DFT results

[DFT-PBEsol] copper indium sulfide (No. 156): D_calc = 5.326 g/cm^3, avg. NN distance r_NN = 2.327 Å, a-axis lattice constant = 3.752 Å, c-axis lattice parameter = 6.203 Å, average Cu-site bond length (4 nearest neighbors) = 2.323 Å; vs measured: CuInS2 (chalcopyrite, I-42d): density = 4.75 g/cm³
[r²SCAN+rVV10] F12SrV2 (No. 115): ΔH_f = -3.21 eV/atom
[DFT-PBEsol] Mg2O6Sn3Zn (No. 42): volume per atom = 16.6 A^3/atom
[DFT (r2SCAN)] CGeMn3 (No. 221), (100) surface: specific surface energy = 1.30 J m⁻²
[DFT (r2SCAN)] AgS (No. 194): D_calc = 5.25 g/cm^3
[r²SCAN+rVV10] AgMg2GaTe4 (I-42m): average self-force constant of Ag = 46 N/m, average self-force constant of Mg = 83 N/m, average self-force constant of Ga = 127 N/m, average self-force constant of Te = 107 N/m
[DFT (r2SCAN)] lautite (CuAsS) (Pnma): ΔH_f = -0.24 eV/atom; vs measured: formation enthalpy = -64.11 kJ/mol, or -0.2215 eV/atom (298 K, EMF with Cu+ solid electrolyte)
[DFT (r2SCAN)] Cd2CsGe2Rb3 (No. 6): hole effective mass along a direction 11° from [10−1] = 1.1 m0, hole eff. mass (b direction) = 2.2 m0, hole effective mass along a direction 12° from [101] = 3.9 m0